{"formula": "trigonal GeTe", "sg": "P3m1, no. 156", "xc": "r2SCAN+rVV10", "volume [Å³/atom]": 30.9, "observed": "GeTe (Fm-3m): volume 26.81 Å³/atom (diffraction)"}
{"formula": "hexagonal CsYbS2", "sg": "P63/mmc, no. 194", "case": "temp. 300 K", "xc": "r2SCAN+rVV10", "frequency below which heat is carried (50%) [cm-1]": 62, "frequency below which heat is carried (90%) [cm-1]": 100}
{"formula": "Nb5Ge3", "sg": "I4/mcm", "xc": "DFT (r2SCAN)", "compliances at 0 K (S11 + S12) [1/TPa]": 2.43, "compliances at 0 K (S13) [1/TPa]": -0.83, "compliances at 0 K (S33) [1/TPa]": 3.84}
{"formula": "Hf2Cr4Ge5", "sg": "Ibam", "xc": "DFT (r2SCAN)", "density [g/cm³]": 8.91}
{"formula": "K2NiF4-type Ca2SiO4", "case": "As-on-Si substitution", "xc": "r2SCAN with HSE06 band edges", "transition level above valence band (+1/-1) [eV]": 4.06, "transition level below conduction band (+1/-1) [eV]": 2.06}
{"formula": "monoclinic MnTiV4O12", "sg": "C2, no. 5", "xc": "r2SCAN+U", "electron mass (at 8° from c) [m_e]": 4.3, "electron mass (along b) [m_e]": 9.1, "electron mass (at 8° from the normal to the bc plane) [m_e]": 9.7}
{"formula": "trigonal In5GaSe4S2", "sg": "P3m1, no. 156", "case": "P-on-S substitution (site 2 of 2), substituted fraction x = 1/6", "xc": "r2SCAN+D3(BJ)", "net spin moment of the cell [μB]": 1, "largest spin moment on one atom [μB]": 0.320}
{"formula": "hexagonal Pa2Si", "sg": "P6222, no. 180", "xc": "DFT (r2SCAN)", "bulk modulus [GPa]": 107}
{"formula": "MnVO4", "sg": "Cm", "xc": "r2SCAN+U", "density [g/cm³]": 4.45, "energy above competing phases [meV/atom]": 39}
{"formula": "BaMgAu2Sn", "sg": "I-4m2", "xc": "DFT (r2SCAN)", "field gradient Vzz (Ba) [×10²¹ V/m²]": 5.93, "field gradient's asymmetry (Ba)": 0.00, "quadrupole coupling size (Ba) [MHz]": 33.8, "highest NQR line (Ba) [MHz]": 16.9, "field gradient Vzz (Mg) [×10²¹ V/m²]": 1.00, "field gradient's asymmetry (Mg)": 0.00}
{"formula": "Ca2Ir7Al12", "sg": "P-6", "xc": "DFT (r2SCAN)", "formation energy [eV/atom]": -0.84}
{"formula": "tetragonal PdPt9Sb2", "sg": "P4/mmm, no. 123", "xc": "DFT (r2SCAN)", "elastic constant (C11) [GPa]": 268, "elastic constant (C12) [GPa]": 201, "elastic constant (C13) [GPa]": 184, "elastic constant (C33) [GPa]": 236, "elastic constant (C44) [GPa]": 56.0, "elastic constant (C66) [GPa]": 69.0}
{"formula": "Sr4AlRuO8", "sg": "Cmmm", "case": "at 300 K", "xc": "DFT (r2SCAN)", "lattice thermal conductivity within one 100 nm grain (a) [W/(m K)]": 5.1, "lattice thermal conductivity within one 100 nm grain (b) [W/(m K)]": 4.0, "lattice thermal conductivity within one 100 nm grain (c) [W/(m K)]": 5.0}
{"formula": "tetragonal LiAg4", "sg": "I4/mmm, no. 139", "xc": "DFT (r2SCAN)", "density [g/cm³]": 8.70, "energy above competing phases [meV/atom]": 35, "cohesive energy [eV/atom]": 2.67, "states at Fermi level [per eV per atom]": 0.28}
{"formula": "cubic Mn3B7O13Cl", "sg": "F-43c, no. 219", "xc": "r2SCAN+U", "energy above hull [meV/atom]": 14, "density [g/cm³]": 3.50, "observed": "Mn3B7O13Cl (chambersite, orthorhombic, Pca21): density 3.49 g/cm³"}
{"formula": "palmierite-type Ba3V2O8", "case": "N-on-O substitution, 6c lattice site at (0, 0, 0.33) in reduced coordinates", "xc": "hybrid DFT (HSE06)", "remark": "further charges may be stable", "transition level above valence band (+3/+2) [eV]": 1.77, "transition level below conduction band (+3/+2) [eV]": 3.61, "transition level above valence band (+2/+1) [eV]": 1.89, "transition level below conduction band (+2/+1) [eV]": 3.49, "transition level above valence band (+1/-1) [eV]": 2.41, "transition level below conduction band (+1/-1) [eV]": 2.98}
{"formula": "orthorhombic BaSr4U3O14", "sg": "Cmce, no. 64", "xc": "DFT (r2SCAN)", "bulk over shear modulus": 2.11, "longitudinal sound speed [km/s]": 5.00, "transverse sound speed [km/s]": 2.70, "mean sound speed [km/s]": 3.01, "Debye temperature [K]": 354, "minimum lattice thermal conductivity [W/(m K)]": 0.90}
{"formula": "orthorhombic K3(CO3)2", "sg": "Pnnm, no. 58", "xc": "DFT (r2SCAN)", "magnetic moment [μB/atom]": 0.09}
{"formula": "tetragonal HgTe", "sg": "P42/mnm, no. 136", "xc": "DFT (r2SCAN)", "volume [Å³/atom]": 37.6, "observed": "HgTe (F-43m): volume 33.85 Å³/atom (diffraction)"}
{"formula": "Pr2BiN", "sg": "P4/nmm", "case": "holes", "xc": "r2SCAN with spin–orbit coupling", "remark": "The undoped crystal's own electrons and holes change the coefficient by 10 μV/K or more up to 10²⁰ per cm³ at 300 K, up to 10²¹ at 600 K and up to 10²¹ at 900 K, and the second set's often at heavier doping and lower temperature too. Those values, of which some even have their sign reversed, hang on the overlap, and on giving electrons and holes the same relaxation time. r2SCAN can close a real gap. In the DFT code and without spin-orbit coupling, HSE06 gives these bands no gap", "highest power factor over relaxation time (300 K) [×10¹⁰ W/(m K² s)]": 3.0, "highest power factor over relaxation time (600 K) [×10¹⁰ W/(m K² s)]": 11, "highest power factor over relaxation time (900 K) [×10¹⁰ W/(m K² s)]": 21}
{"formula": "monoclinic CoNi4Cu5", "sg": "C2/m, no. 12", "xc": "MACE-MPA-0 (machine-learned potential)", "shear modulus (Hill average) [GPa]": 70.09, "Young's modulus (Hill average) [GPa]": 183.4, "Poisson's ratio (Hill average)": 0.308, "longitudinal speed of sound in a polycrystal [km/s]": 5.334, "transverse speed of sound in a polycrystal [km/s]": 2.809, "elastic Debye temperature [K]": 415.1}
{"formula": "Ti2Rh9Pd", "sg": "P4/mmm", "xc": "DFT (r2SCAN)", "formation energy [eV/atom]": -0.43}
{"formula": "monoclinic Ca4BiAsBr2", "sg": "P2/m, no. 10", "xc": "hybrid DFT (HSE06)", "computed least direct gap [eV]": 1.27, "computed band gap with spin-orbit coupling [eV]": 0.97, "computed least direct gap with spin-orbit coupling [eV]": 0.97}
{"formula": "trigonal Ti6Al2O", "sg": "P-3m1, no. 164", "xc": "r2SCAN+D3(BJ)", "formation energy [eV/atom]": -0.95}